DFT results

Task: estimate the DFT (r2SCAN) result for CaPa2MoO8 (Cmmm).
Answer: m_e* 3.60 m0

Q: What does DFT (r2SCAN) give for Sr3Ga3N5 (P-1) (T/K = 300)?
A: The lattice contribution to the thermal conductivity along a within one grain of size 100 nm is 2.3 W m⁻¹ K⁻¹, the lattice thermal conductivity along the b axis within a single 100 nm grain is 2.1 W m⁻¹ K⁻¹ and the lattice thermal conductivity κ_L of an individual 100 nm crystallite along the c axis is 2.5 W m⁻¹ K⁻¹.

Task: estimate the Boltzmann equation in r2SCAN result for rock-salt lead(II) selenide (Fm-3m).
Answer: average phonon linewidth-to-frequency ratio at 300 K from the Boltzmann transport equation with r2SCAN 13.98 %

Task: estimate the r2SCAN+D3(BJ) result for ordered Hf0.75Zr0.25S1.25Te0.75 (P3m1) (ε_biax = +2.4% in the (0001) plane, all other strains zero).
Answer: ⟨d_NN⟩ 2.646 Å, minimum first-shell distance around S 2.546 Å and longest S bond length in the first coordination shell 2.585 Å

Task: estimate the PET-OMat-S+D3(BJ) (machine-learned potential) result for ordered Cs0.5K0.5MgSb0.5As0.5 (Imm2).
Answer: shear modulus (VRH average) 13.11 GPa, Young's modulus (Voigt–Reuss–Hill average) 32.95 GPa, highest Γ-point phonon frequency of the simulation cell 297.5 cm⁻¹, enthalpy of mixing ΔH_mix from the P4mm end members CsKMg2Sb2 and CsKMg2As2 10.04 meV per atom, Hill-averaged Poisson ratio 0.257 and aggregate compressional wave velocity V_P 3.288 km s⁻¹

Task: estimate the hybrid DFT (HSE06) result for La4Mg3Ga (R-3m) (+3% axial strain in the [1-100] direction).
Answer: mean atomic volume 30.6 A^3/atom

Task: estimate the DFT-PBEsol result for nickel trialuminide (Pmmm).
Answer: average DOS within approximately ±0.2 eV of the Fermi level 0.400 states/eV per atom and average Fermi velocity 7.436 10⁵ m/s

Task: estimate the PET-MAD-S 1.6 (machine-learned potential) result for ScNb2Si2 (P4/mbm).
Answer: elastic constant C44 120.5 GPa, Hill-averaged Poisson ratio 0.203, aggregate compressional wave velocity V_P 7.043 km s⁻¹, transverse acoustic velocity v_T in polycrystalline form 4.300 km s⁻¹ and Θ_D (elastic) 555.6 K

Task: estimate the r2SCAN+U result for Li4CuMn3(PO4)4 (Pm).
Answer: Cu 3d electron count per atom (filled states) 9.2, occupied Cu 3d band centre relative to the VBM -2.53 eV, Mn 3d electron count per atom (filled states) 5.2, occupied Mn 3d band centre relative to the VBM -2.41 eV, P 3p electron count per atom (filled states) 1.1 and occupied P 3p band centre relative to the VBM -6.72 eV

Task: estimate the DFT (r2SCAN) result for BaLa2PdO5 (P4/mbm).
Answer: m_e* 7.80 m0

Q: What does DFT (r2SCAN) give for CsTmO2 (R-3m) (remark: 4f levels left out)?
A: The ΔE_hull is 0.0 meV per atom and the mass density is 7.80 g/cm^3.

Q: What does PET-OMat-S (machine-learned potential) give for HfTiAg3 (P4mm)?
A: The frequency of the lowest Γ-point optical mode (negative values denote imaginary frequencies) is 50.93 cm⁻¹.

Task: estimate the DFT (r2SCAN) result for CuTiTe2 (P21/m).
Answer: magnitude of the Ti quadrupole coupling constant 18.1 MHz and highest Ti NQR frequency 3.82 MHz

Task: estimate the DFT (r2SCAN) result for Y2MgAu4Si3 (P-4m2).
Answer: ρλ along the worst axis 24.9 ×10⁻¹⁶ Ω m²

Task: estimate the r2SCAN + spin-orbit coupling result for CaAgBi (P63mc) (remark: The undoped crystal's own electrons and holes change the coefficient by 10 μV/K or more up to 10²⁰ per cm³ at 300 K, up to 10²⁰ at 600 K and up to 10²⁰ at 900 K, and the second set's often at heavier doping and lower temperature too. Those values, of which some even have their sign reversed, hang on the overlap, and on giving electrons and holes the same relaxation time. r2SCAN can close a real gap. HSE06 gives these bands no gap).
Answer: electrical conductivity per relaxation time σ/τ of the undoped material at 300 K 12 ×10¹⁸ per Ω m s, electrical conductivity per relaxation time σ/τ of the undoped material at 600 K 15 ×10¹⁸ per Ω m s and electrical conductivity per relaxation time σ/τ of the undoped material at 900 K 18 ×10¹⁸ per Ω m s

Task: estimate the hybrid DFT (HSE06) result for LaP2O4I (P4/mmm).
Answer: frequency of the lowest Γ-point optical mode (negative values denote imaginary frequencies) -538.8 cm⁻¹

Task: estimate the r2SCAN+rVV10 result for CaMgS2 (R-3m).
Answer: mass density 2.66 g/cm^3, formation energy ΔE_cp relative to the most competing phases 27 meV per atom and crystal binding energy relative to isolated atoms 4.61 eV per atom

Q: What does DFT (r2SCAN) give for Sc16RuGa6Al8Si (Fm-3m)?
A: The mass density is 4.12 g/cm^3, the crystal binding energy relative to isolated atoms is 4.33 eV per atom and the total DOS at the Fermi energy is 0.339 per eV per atom.

Q: What does DFT (r2SCAN) give for the GaAl2C(10-10) surface (P63/mmc) (terminated by Ga (out of GaAl2), with 2 Al (out of GaAl2) and 2 C beneath)?
A: The outward shift δz of outer Ga atoms with respect to mid-slab is -0.16 Å.

Task: estimate the DFT (r2SCAN) result for YRhPdSn (F-43m).
Answer: Y 4d PDOS at E_F (states/eV/Y atom) 0.44, Rh 4d PDOS at E_F (states/eV/Rh atom) 0.79, Pd 4d PDOS at E_F (states/eV/Pd atom) 0.32, Sn 5s PDOS at E_F (states/eV/Sn atom) 0.049 and Sn 5p PDOS at E_F (states/eV/Sn atom) 0.54

Q: What does hybrid DFT (HSE06) give for C4H14N2O6P2Zn2 (P21/c)?
A: The calculated direct gap E_g^dir is 7.07 eV and the calculated E_gap with SO coupling is 7.07 eV.

Q: What does DFT (r2SCAN) give for Ti2AsTe (P-6m2)?
A: The mass density is 6.16 g/cm^3, the formation energy ΔE_cp relative to the most competing phases is 112 meV per atom, the crystal binding energy relative to isolated atoms is 4.48 eV per atom and the total DOS at the Fermi energy is 0.85 per eV per atom.

In the lab, C4H4N8O2 (P21/c) at ambient pressure shows a volume of 10.03 Å³/atom (153 K, diffraction).
Q: What does rVV10 give for C4H4N8O2 (P21/c) (P = 1.5 GPa)?
A: The mean atomic volume is 9.3 A^3/atom.

Task: estimate the r2SCAN+rVV10 result for Cs4Ga2Se5 (P-1).
Answer: incompressibility 16 GPa

Q: What does PBE0 give for Ca on Ga's site next to a vacancy of Ga in β-Ga2O3 (C2/m) (remark: Ca_Ga–v_Ga(-3) may not be converged; Ca_Ga–v_Ga can rearrange into a lower defect)?
A: The metastable ε(2−/3−) − E_v is 2.82 eV.

Task: estimate the DFT (r2SCAN) result for Cr2Ni6Rh (Fmmm).
Answer: d ln M/d ln V 2.25 and bulk modulus 185 GPa

Task: estimate the DFT (r2SCAN) result for ScTa2Ru (Immm).
Answer: real part of the dielectric constant at a wavelength of 633 nm 10 and imaginary part of the relative permittivity at 633 nm 29

Q: What does r2SCAN+rVV10 give for Y2O3 (110) [Ia-3]/Lu2O3 (110) [Ia-3]?
A: The ideal work of separation is 3.35 J m-2, the minimum distance across the interface d_min is 2.19 Å and the interface dipole barrier is -0.68 eV.

Task: estimate the DFT (r2SCAN) result for ScRhCu2 (I4/mmm).
Answer: absorptive part of the interband relative permittivity at 0.5 eV 28, absorptive part of the interband relative permittivity at 0.75 eV 24, absorptive part of the interband relative permittivity at 1 eV 22, absorptive part of the interband relative permittivity at 1.25 eV 22, absorptive part of the interband relative permittivity at 1.5 eV 24 and absorptive part of the interband relative permittivity at 2 eV 22

Q: What does r2SCAN+U give for Ac4Co3FeO12 (P-1)?
A: The site-projected magnetic moment of Fe is 3.86 μB.

Q: What does GW (G₀W₀@HSE06) give for Mg2VO4 (I41/amd)?
A: The calculated band gap is 3.39 eV.

Q: What does r2SCAN+rVV10 with HSE06 band edges give for S substituting for F in niobium oxide trifluoride (Cmcm) (Wyckoff site 8g, x = 0.22, y = 0.29, z = 0.25, growth conditions minimizing the defect's E_form) (remark: further charges may be stable)?
A: The formation energy in the -1 charge state with the Fermi level at the valence band maximum is 5.70 eV.